First-principles data

When InGa4P2As3 (Imm2) (-3% uniaxial strain along [010]) is calculated with r²SCAN, the calculated VBM–CBM gap is 1.07 eV. We ran AM05 on AlGaNAs (R3m) ([0001], [112̄0] shear strain component = +2.4%) and found that its calculated VBM–CBM gap is 0.00 eV. When MgCs₂Cl₄ (I4/mmm) is calculated with DD-PBE0+SOC, the calculated VBM–CBM gap is 8.10 eV. We ran MS2 on ullmannite-type IrSbS and found that its calculated VBM–CBM gap is 1.59 eV. When BeSr₂P₂ (Cmc2₁) is calculated with HSE06, the calculated VBM–CBM gap is 0.27 eV. We ran TASK on Al4SiC4 (P63mc) (-1.5% biaxial strain in the (0001) plane) and found that its calculated VBM–CBM gap is 1.72 eV. Experimentally, unstrained Al4SiC4 (hexagonal wurtzite-type Al4SiC4, P63mc) has a band gap of 2.5 eV (phase modulated spectroscopic ellipsometry). We ran PBEsol+SOC on Zn₃Pd₂Ce (P6/mmm) (lattice fixed to that of CeFe₂Zn₃) and found that its calculated VBM–CBM gap is 0.00 eV. We ran PBEsol on Zn₂Hg₂S₃Te (P3m1) and found that its calculated VBM–CBM gap is 0.00 eV.